Computed values

With r2SCAN, we obtain for HfO2 (space group Pbcn) a bulk modulus B of 191 GPa. In experiments on HfO2 (PbCl2 type, Pnma), the bulk modulus is 340 GPa. With HSE06, we obtain for CoPdSi (space group F-43m) (remark: doubtful: a missing or small moment may come from starting with too little spin, or none) a N(E) within ~0.2 eV of EF of 0.373 states/eV per atom and a mean Fermi velocity ⟨vF⟩ of 7.534 10⁵ m/s. Calculations on ScNiC₂ (space group #129) with r2SCAN yield a N(E) within ~0.2 eV of EF of 0.392 states/eV per atom, a Voigt–Reuss–Hill shear modulus of 100.9 GPa, a Hill-averaged Young's modulus of 258.5 GPa, an elastic stiffness constant C11 of 323.0 GPa, an elastic stiffness constant C12 of 149.0 GPa and an elastic stiffness constant C13 of 103.1 GPa. Calculations on Rb₃Tl₃HgF₈ (space group #166) with r2SCAN yield a calculated SOC-corrected minimum direct gap of 3.25 eV. With r2SCAN, we obtain for ScNbNi₂Sn₂ (space group #160) a mean Bader atomic volume of scandium of 11.3 Å3, a mean Bader atomic volume of niobium of 16.0 Å3, a mean Bader atomic volume of nickel of 17.0 Å3 and a mean Bader atomic volume of tin of 24.1 Å3. Calculations on a S vacancy in AgInS₂ (space group #166) with r2SCAN with HSE06 band edges (remark: further charges may be stable) yield a double donor level (+2/+1) above Ev of 0.87 eV, a double donor level (+2/+1) below Ec of 0.04 eV, a donor level (+1/0) above Ev of 0.87 eV and a donor level (+1/0) below Ec of 0.04 eV. With r2SCAN+U+rVV10, we obtain for FeC6O4Cl2·3H2O (space group C2/c) a DOS effective mass md* of the conduction band of 4.0 m0, an electron effective density of states (Nc) at 300 K of 2e+20 cm^-3, an energy difference from the first conduction band to the next with the same spin of 0.00 eV, a ΔE from CBM to opposite-spin CBM of 0.06 eV, a valence-band hole effective mass of 7.7 m0 and a mdh* of 7.5 m0. With PET-OMAD-S (machine-learned potential), we obtain for CaMg₂Sb₂ (space group #12) a Voigt–Reuss–Hill shear modulus of 26.56 GPa, a Hill-averaged Young's modulus of 65.18 GPa, a VRH Poisson's ratio of 0.227, an aggregate compressional wave velocity VP of 4.345 km/s, a transverse wave speed cT in a polycrystalline solid of 2.582 km/s and a Debye temperature from elastic wave velocities of 281.3 K. In the lab, CaMg2Sb2 (P-3m1) shows a longitudinal speed of sound of 4.33 km/s (polycrystal) and a transverse speed of sound of 2.716 km/s (polycrystal). With r2SCAN, we obtain for TaMnIrPt (space group #47) an occupation n_5d per Ta atom of 3.9, a band center ε_5d − EF of occupied Ta states of -3.57 eV, an occupation n_3d per Mn atom of 5.7, a band center ε_3d − EF of occupied Mn states of -2.67 eV, an occupation n_5d per Ir atom of 8.0 and a band center ε_5d − EF of occupied Ir states of -3.51 eV. With PBEsol, we obtain for InAl2NAsP (space group Pm) (1 + 1 superlattice) a reflectance R at λ = 589 nm of 29.16 %, a n(589 nm) of 3.307, an extinction coefficient at 589 nm of 0.353, a n(193 nm) of 1.683 and an extinction coefficient at 193 nm of 2.480. Calculations on alpha-WCl₆ with HSEsol yield a calculated smallest direct gap of 2.83 eV. With r2SCAN, we obtain for a crystalline ScWN₂ gate electrode on amorphous ZrO₂, interfacial oxygen 4.5 nm⁻² (remark: a learned potential made the glass; this method failed its lab check) a gate electrode EWF of 4.510 eV.